DFT results

When Y3MgN in Cmmm is calculated with r2SCAN meta-GGA, the cell volume per atom is 23.5 Å3/atom.
Experimentally, RbPSe6 (Pca21) has a volume of 28.92 Å³/atom (293 K, diffraction). We ran r2SCAN+rVV10 on RbPSe6 in Pca21 and found that its cell volume per atom is 28.8 Å3/atom.
When Sc3AsP2 in P-3m1 is calculated with r2SCAN meta-GGA, the cell volume per atom is 19.4 Å3/atom.
We ran DFT (PBEsol) on triclinic RbCdSbBr3Cl3 in P1 and found that its cell volume per atom is 34.5 Å3/atom.
When cubic Sc3TaN4 in Pm-3m is calculated with r2SCAN meta-GGA, the cell volume per atom is 11.0 Å3/atom.
When rhombohedral SrAu4Sb2 in R-3m is calculated with r2SCAN meta-GGA, the cell volume per atom is 23.7 Å3/atom.
We ran GFN1-xTB (tight binding) on rhombohedral InGa2SbN4 in R3m and found that its cell volume per atom is 14.4 Å3/atom.
We ran r2SCAN+rVV10 on hexagonal Zr2Co3Al in P63/mmc and found that its cell volume per atom is 14.0 Å3/atom.
When C15H10O2 (P-1) at ambient pressure is measured, the volume is 9.78 Å³/atom (296 K, diffraction). When triclinic C15H10O2 in P-1 (at 4.5 GPa) is calculated with r2SCAN+D3(BJ), the cell volume per atom is 7.7 Å3/atom.
When hexagonal bismuth selenobromide in P63mc (+0.75% biaxial strain in the (0001) plane) is calculated with PET-MAD-S 1.6+D3(BJ) (machine-learned potential), the cell volume per atom is 31.6 Å3/atom.
We ran DFT (PBEsol) on hexagonal MoTcP2 in P-6m2 and found that its cell volume per atom is 13.9 Å3/atom.
As measured, ZnSe (F-43m) has a volume of 22.55 Å³/atom (diffraction). We ran DFT (PBEsol) on hexagonal zinc selenide in P63/mmc and found that its cell volume per atom is 18.5 Å3/atom.